formula  symmetry  system  functional  remark  result  experiment
YZn3Ru2  Cmmm  on the lattice of YZn3Co2  EV93  -  density of states N(E) averaged over approximately EF ± 0.2 eV 0.493 states/eV per atom  -
MoNi₂Al  #123  [110]–[001] shear strain: +1.5%  SCAN  -  density of states N(E) averaged over approximately EF ± 0.2 eV 0.765 states/eV per atom; average vF 3.701 10⁵ m/s  -
Zr₃NbCN₃  #38  -  LDA  -  density of states N(E) averaged over approximately EF ± 0.2 eV 0.329 states/eV per atom  -
BaIrRhO₆  #149  +0.5% uniaxial strain parallel to [0001]  r2SCAN  -  density of states N(E) averaged over approximately EF ± 0.2 eV 0.466 states/eV per atom; elastic strain energy 0.085 meV per atom; σ (uniaxial, tension positive) 0.403 GPa  -
Heusler MnCu₂Sb  -  -  WC  -  density of states N(E) averaged over approximately EF ± 0.2 eV 0.446 states/eV per atom; average vF 4.538 10⁵ m/s; spin polarization ratio near the Fermi energy -33.87 %; largest atomic spin magnetic moment 3.667 μB  -
Au₅In₂Sn₂  #164  at p = 2 GPa  HSE06  doubtful  density of states N(E) averaged over approximately EF ± 0.2 eV 0.294 states/eV per atom  -
Ru₂FeNiAl₄  #99  -  PBEsol  -  density of states N(E) averaged over approximately EF ± 0.2 eV 0.706 states/eV per atom; spin polarization ratio near the Fermi energy -22.07 %; Hill shear modulus 109.2 GPa; Young's modulus (Voigt–Reuss–Hill average) 276.6 GPa; elastic stiffness constant C11 298.4 GPa; elastic stiffness constant C12 145.9 GPa  -
RuRh₃  #194  -  HISS+SOC  -  density of states N(E) averaged over approximately EF ± 0.2 eV 1.052 states/eV per atom  -
BaCaZnMg  #216  -  SCAN+rVV10  -  density of states N(E) averaged over approximately EF ± 0.2 eV 0.866 states/eV per atom; average vF 3.701 10⁵ m/s  -
Li₆Cu₂In  #71  -  HSE06  -  density of states N(E) averaged over approximately EF ± 0.2 eV 0.309 states/eV per atom  -
Au₅In  #189  -  HSEsol  -  density of states N(E) averaged over approximately EF ± 0.2 eV 0.257 states/eV per atom  -
La₂PtCuZn₄  #38  -  PBEsol  -  density of states N(E) averaged over approximately EF ± 0.2 eV 0.466 states/eV per atom; Hill shear modulus 30.66 GPa; Young's modulus (Voigt–Reuss–Hill average) 82.07 GPa; Poisson's ratio (Voigt–Reuss–Hill average) 0.339; aggregate compressional wave velocity VP 3.780 km s⁻¹; polycrystalline transverse sound velocity 1.868 km s⁻¹  -
NbCu3  P4/mmm  -  PBEsol  -  density of states N(E) averaged over approximately EF ± 0.2 eV 0.515 states/eV per atom; average vF 5.418 10⁵ m/s; Hill shear modulus 62.77 GPa; Young's modulus (Voigt–Reuss–Hill average) 167.8 GPa; elastic stiffness constant C11 266.7 GPa; elastic stiffness constant C12 108.7 GPa  -
BaPtZn2Sn  I4mm  -  PBEsol  -  density of states N(E) averaged over approximately EF ± 0.2 eV 0.468 states/eV per atom; Hill shear modulus 20.29 GPa; Young's modulus (Voigt–Reuss–Hill average) 55.50 GPa; elastic stiffness constant C11 115.5 GPa; elastic stiffness constant C12 26.26 GPa; elastic stiffness constant C13 62.93 GPa  -
TiCo8  I4/mmm  (100) surface, 11.2 Å film  PBEsol  -  density of states N(E) averaged over approximately EF ± 0.2 eV 1.216 states/eV per atom; spin polarization ratio near the Fermi energy -61.88 %; largest atomic spin magnetic moment 1.817 μB  -
bct indium  -  -1% uniaxial strain parallel to [001]  r2SCAN  -  density of states N(E) averaged over approximately EF ± 0.2 eV 0.414 states/eV per atom; average vF 15.91 10⁵ m/s; polarization-averaged intraband plasma energy 10.71 eV; ωp (basal plane) 10.49 eV; Drude plasma energy ħω_p along the c axis 11.13 eV; product of resistivity and electron mean free path, averaged over directions 7.266 10⁻¹⁶ Ω m²  unstrained In (I4/mmm): plasma energy = 10.9 eV (unrestricted Drude plus two-Lorentz fit)
Pt₃Ge₂Si₂  #12  -  PBEsol  -  density of states N(E) averaged over approximately EF ± 0.2 eV 0.288 states/eV per atom  -
TaCo₂Ni  #123  constrained to the TaRh₂Ni lattice  r2SCAN+SOC  -  density of states N(E) averaged over approximately EF ± 0.2 eV 0.348 states/eV per atom; largest atomic spin magnetic moment 0.871 μB; highest atom-resolved orbital moment mL in absolute value 0.037 μB  -
Pt₈Sb (110)  #139  11.9 Å thick  r2SCAN+SOC  -  density of states N(E) averaged over approximately EF ± 0.2 eV 1.058 states/eV per atom  -
ScZrZn₆  #187  -  PBEsol  -  density of states N(E) averaged over approximately EF ± 0.2 eV 0.389 states/eV per atom; Hill shear modulus 28.64 GPa; Young's modulus (Voigt–Reuss–Hill average) 78.60 GPa; elastic stiffness constant C11 129.1 GPa; elastic stiffness constant C12 107.8 GPa; elastic stiffness constant C13 62.18 GPa  -
CrB-type scandium monosilicide  -  ε_biax = +3% in the (100) plane, all other strains zero  mBEEF  -  density of states N(E) averaged over approximately EF ± 0.2 eV 0.525 states/eV per atom; average vF 4.330 10⁵ m/s; elastic strain energy 21.52 meV per atom; half-trace of the in-plane stress tensor (compression negative) 6.774 GPa  -
CaGaN  P4/nmm  -  HSE12s  -  density of states N(E) averaged over approximately EF ± 0.2 eV 0.118 states/eV per atom  -
Co₅Cu₂  #71  -  HSE06  -  density of states N(E) averaged over approximately EF ± 0.2 eV 0.263 states/eV per atom; spin polarization ratio near the Fermi energy -27.66 %; largest atomic spin magnetic moment 2.108 μB  -
LiZn2GaAl  I-4m2  -  AM05  -  density of states N(E) averaged over approximately EF ± 0.2 eV 0.374 states/eV per atom  -